Computed values

[DFT-HSE06] Ga3AlP4 [No. 121]: calculated E_g (direct) = 2.31 eV, calculated band gap with SOC = 2.26 eV, crystal density = 3.66 g/cm3, energy relative to competing phases = 4 meV atom⁻¹
[DFT-r2SCAN] Ti4C3O [No. 65]: critical temperature for superconductivity with Coulomb parameter μ* = 0.10 = 1.2 K, critical temperature for superconductivity with Coulomb parameter μ* = 0.16 = 0.12 K
[DFT-HSE06] LaRhF6 [Fm-3m]: calculated band gap = 4.4 eV
[PET-MAD-S 1.6+D3(BJ) (machine-learned potential)] In5GaTeSe5 [No. 8]: formation enthalpy = -0.6 eV per atom
[r2SCAN+rVV10] Rb3AgU2Se6 [No. 12]: plasma energy = 0.37 eV, root mean square (RMS) electron velocity on the Fermi surface = 1.11 ×10⁵ m/s, ρ·λ = 438 ×10⁻¹⁶ Ω m², min. plasma freq. = 0.05 eV, ħω_p (max) = 0.51 eV, resistivity scaling figure of merit ρλ for the best axis = 233 ×10⁻¹⁶ Ω m²
[DFT-r2SCAN] CaMn2P2 [No. 164], 300 K: κ_L = 10 W/mK, lattice thermal conductivity without isotope scattering = 10 W/mK, phonon thermal conductivity κ_ph in grains of size 100 nm = 6.0 W/mK, thermal diffusivity of the lattice = 5.3 mm²/s, C_V/V = 1.94 MJ/(m³ K), heat-capacity-weighted anharmonic linewidth (% of frequency) = 1.3
[PET-OMat-S (machine-learned potential)] BaCu2GeS4 [No. 152], neutral H(i), supercell size: 24 atoms, reference: pure elements: ΔE_f = 0.9 eV
[DFT-HSE06] h-BN, inner-shell 1s electrons of B atoms: core-level binding energy referenced to the VBM = 187.64 eV
[a dielectric-dependent hybrid + spin-orbit coupling] junction between LaSc0.5Al0.5O3 and SrTiO3 on LaSc0.5Al0.5O3(001): VBO (LaSc0.5Al0.5O3 relative to SrTiO3) = -0.360 eV, calculated E_g(LaSc0.5Al0.5O3) = 6.399 eV, calculated E_g(SrTiO3) = 3.439 eV
[DFT-r2SCAN] TcP3 [Pnma], (100) surface, ending in P over Tc, from the bulk band edges: surface EA = 4.6 eV
[MACE-MPA-0 (machine-learned potential)] AlPOTe3 [No. 1]: Debye temperature from elastic constants = 153.4 K
[r2SCAN+rVV10] LiC (011) [Immm] on GaF3 (01-12) [R-3c]: shortest interfacial contact distance = 1.93 Å
[r2SCAN+rVV10] CsAlP2S7 [No. 5]: energy above the ground-state hull = 0.0 meV atom⁻¹, atomisation energy per atom = 3.80 eV per atom, crystal density = 2.71 g/cm3
[r2SCAN+rVV10] Sb3Te2Se2 [No. 12]: calculated band gap = 0.0 eV
[DFT-r2SCAN] PdGaSn3 [No. 12]: DOS(E_F) = 0.31 per eV per atom
[DFT-r2SCAN] MgAg4Al [No. 38]: Im ε_inter at ħω = 3 eV = 6.8, Im ε_inter at ħω = 5 eV = 3.4
[r2SCAN+rVV10] MnSb4Se7 [No. 8]: average spin moment per Mn atom including induced moments = 5 μB
[PBE+D3] CuB2O4 [No. 122]: V/N = 9 Å3/atom; vs lab value: volume = 8.90 Å³/atom (diffraction)
[DFT-r2SCAN] Sr2Ir2Al [C2/c]: plasma energy = 2.70 eV, root mean square (RMS) electron velocity on the Fermi surface = 4.02 ×10⁵ m/s, ρ·λ = 28.5 ×10⁻¹⁶ Ω m², min. plasma freq. = 2.32 eV, ħω_p (max) = 3.02 eV, resistivity scaling figure of merit ρλ for the best axis = 25.6 ×10⁻¹⁶ Ω m²
[DFT-r2SCAN] Cu2MnInS4 [I-42m]: rigidity modulus = 20.6 GPa, tensile modulus = 56.4 GPa, Poisson's ratio σ = 0.37, crystal density = 4.39 g/cm3, bulk modulus under hydrostatic loading = 71.9 GPa, universal anisotropy index A^U = 1.3
[DFT-r2SCAN] LiBiTi2O6 [No. 146]: r2SCAN gap without SOC = 3.07 eV
[DFT-r2SCAN] Rb2Li2ThO4 [No. 12]: m_e* (DOS) = 0.50 m_e, 300 K effective density of conduction-band states N_C = 8.8e+18 per cm³, energy difference between the first and second conduction bands = 0.78 eV, effective mass of a hole (m*_h) = 5.9 m_e, hole DOS mass m_dh = 14 m_e, effective density of states at the valence band edge at 300 K = 1.3e+21 per cm³
[DFT-HSE06] Tl4Ni7(PO4)6 [No. 8]: calculated E_g (direct) = 4.29 eV, calculated band gap with SOC = 4.13 eV
[DFT-PBEsol] Sc2ZnSnN4 [Pm]: Hill-averaged shear modulus G_H = 47.48 GPa, E_Hill = 127.8 GPa, ν_VRH = 0.345, polycrystalline longitudinal sound velocity = 6.354 km s⁻¹, polycrystalline shear wave velocity = 3.087 km s⁻¹